- IrCu in P4/nmm: r2SCAN incompressibility 240 GPa
- tetragonal SnZrSc in #129: r2SCAN incompressibility 84 GPa
- orthorhombic Ga3Ir2Ta10 in #58: r2SCAN incompressibility 220 GPa
- Y7Al in Fm-3m: r2SCAN incompressibility 42 GPa
- monoclinic HfSc2Te4 in #12: r2SCAN+rVV10 incompressibility 57 GPa
- orthorhombic WTeSe in #58: r2SCAN incompressibility 31 GPa
- monoclinic SbBO3 in #9: r2SCAN+rVV10 incompressibility 35 GPa
- grossular (Al2Ca3Si3O12): LAK incompressibility 174 GPa [experimental value: bulk modulus = 170 GPa (298 K, adiabatic)]
- orthorhombic IrFeBi2O8 in #65: r2SCAN+U incompressibility 147 GPa
- CuGe in P63/mmc: r2SCAN incompressibility 108 GPa
- monoclinic Ga2Si2O7 in #15: r2SCAN+rVV10 incompressibility 132 GPa
- RuB in P-6m2: r2SCAN incompressibility 326 GPa [experimental value: bulk modulus = 261 GPa (powder)]
- tetragonal AuNi3Hf2 in #99: r2SCAN incompressibility 173 GPa
- orthorhombic lanthanum tantalate: r2SCAN+rVV10 incompressibility 147 GPa
- Tb3Ga5O12 in Ia-3d: r2SCAN incompressibility 179 GPa
- monoclinic zinc azide (Zn(N3)2) in #5: r2SCAN incompressibility 20 GPa
- tetragonal ordered Ba0.5Sr0.5CuSF in #99: SevenNet-0 (machine-learned potential) incompressibility 60 GPa
- monoclinic iron(II) thiocyanate (Fe(SCN)2) in #12: r2SCAN incompressibility 19 GPa
- orthorhombic In13Ir4Ba2 in #36: r2SCAN incompressibility 77 GPa
- SnGeSi2 in I-42d: r2SCAN incompressibility 73 GPa
- karrooite (magnesium dititanate) in #63: PBE0 incompressibility 183 GPa [experimental value: bulk modulus = 167 GPa (single crystal, high-pressure single-crystal X-ray diffraction to 8 GPa)]
- cubic CaAg2Ge in #225: vdW-DF-C09 incompressibility 73 GPa
- tetragonal PtIr2Zr in #123: PET-OMAD-S (machine-learned potential) incompressibility 260 GPa
- trigonal Rh3Ge2 in #164: r2SCAN incompressibility 193 GPa